When ZnO (space group F-43m) is calculated with r2SCAN meta-GGA, the average volume per atom is 12 Å³/atom. When ZnO (P63mc) is measured, the volume is 11.90 Å³/atom (298 K, diffraction).
When L12 Fe$_{3}$Ge (-2% uniaxial strain along [001]) is calculated with SCAN+rVV10, the average volume per atom is 12 Å³/atom. Measurements on unstrained Fe3Ge (P63/mmc) find a volume of 12.21 Å³/atom (diffraction).
When TmTiGe (space group P4/nmm) is calculated with r2SCAN meta-GGA, the average volume per atom is 20 Å³/atom.
We ran r2SCAN meta-GGA on La$_{2}$Cu$_{3}$Ga$_{4}$Ge (space group P-4m2) and found that its average volume per atom is 19 Å³/atom.
When Hf$_{3}$Ta$_{5}$N$_{8}$ (space group Amm2) is calculated with HSE06 hybrid DFT, the average volume per atom is 11 Å³/atom.
When La3CoAl3Si2 (space group P-62m) is calculated with r2SCAN meta-GGA, the average volume per atom is 22 Å³/atom.
We ran PET-OMAD-S (machine-learned potential) on beta-Cu$_{3}$Ti and found that its average volume per atom is 12 Å³/atom.
We ran r2SCAN+rVV10 on Y$_{6}$Ge$_{2}$TeSe$_{3}$ (space group C2/m) and found that its average volume per atom is 25 Å³/atom.
We ran r2SCAN meta-GGA on LaSe$_{2}$F (space group C2/m) and found that its average volume per atom is 23 Å³/atom.
When Ag$_{5}$Zn$_{2}$ (space group P-1) is calculated with PET-OMat-S (machine-learned potential), the average volume per atom is 17 Å³/atom.
We ran rev-vdW-DF2 on SrI2 (space group R-3m) and found that its average volume per atom is 45 Å³/atom. In the lab, SrI2 (Pbca) shows a volume of 41.18 Å³/atom (diffraction).
We ran GGA-PBEsol on Ta$_{2}$Pd (space group I4/mmm) and found that its average volume per atom is 16 Å³/atom.
We ran GGA-PBEsol on Zr$_{2}$Mn$_{2}$Zn$_{6}$CuHg (space group R3m) (2 + 2 superlattice) and found that its average volume per atom is 15 Å³/atom.
When ReSnS2Se2 (space group P-3m1) is calculated with rVV10, the average volume per atom is 22 Å³/atom.
We ran GGA-PBEsol on LaY$_{3}$O$_{4}$F$_{4}$ (space group I4mm) and found that its average volume per atom is 14 Å³/atom.
We ran r2SCAN meta-GGA on CaMgPd2Al2 (space group P-3m1) and found that its average volume per atom is 19 Å³/atom.
We ran r2SCAN meta-GGA on HoCo2In intermetallic (space group Pmma) and found that its average volume per atom is 18 Å³/atom.
We ran DFT-LDA on NbRhSi (space group F-43m) and found that its average volume per atom is 16 Å³/atom. As measured, NbRhSi (Pnma) has a volume of 14.48 Å³/atom (diffraction).
We ran GGA-PBEsol on BaOsRuO$_{6}$ (space group P312) (remark: doubtful) and found that its average volume per atom is 15 Å³/atom.
When SrMnGa$_{2}$Ge (space group P4/mmm) is calculated with r2SCAN meta-GGA, the average volume per atom is 21 Å³/atom.
We ran r2SCAN meta-GGA on MnFe3Al8 (space group P42/mnm) and found that its average volume per atom is 13 Å³/atom.
When Cu$_{2}$MgSnS$_{4}$ (space group P-42m) is calculated with r2SCAN meta-GGA, the average volume per atom is 21 Å³/atom.
When MnAuNbS4 (space group I222) is calculated with HSE06+D3, the average volume per atom is 23 Å³/atom.
When FeRh2In (space group R-3m) (+2% biaxial strain in the (0001) plane) is calculated with HSE06 hybrid DFT (remark: not the ground state), the average volume per atom is 15 Å³/atom.
We ran GGA-PBEsol on Ba$_{5}$SrB$_{2}$P$_{2}$O$_{6}$ (space group P-6m2) and found that its average volume per atom is 21 Å³/atom.
When Ba$_{2}$ZrTiSe$_{6}$ (space group Fm-3m) is calculated with DFT-LDA, the average volume per atom is 26 Å³/atom.
We ran r2SCAN meta-GGA on ZrMoSi (space group Pnma) (+0.75% biaxial strain in the (001) plane) and found that its average volume per atom is 17 Å³/atom.
When Pb$_{2}$CdSnTe$_{4}$ (space group P4mm) (-0.8% biaxial strain in the (110) plane) is calculated with optPBE-vdW, the average volume per atom is 33 Å³/atom.
When Na3Li3MgI8 (space group R-3m) is calculated with r2SCAN+rVV10, the average volume per atom is 31 Å³/atom.
When beta-MnB$_{4}$O$_{7}$ is calculated with r2SCAN+U, the average volume per atom is 8 Å³/atom.
We ran r2SCAN+rVV10 on Cs2KSbCl6 (space group P21/c) and found that its average volume per atom is 34 Å³/atom.
We ran r2SCAN meta-GGA on Ni$_{3}$Ga$_{2}$Al (space group P6/mmm) and found that its average volume per atom is 14 Å³/atom.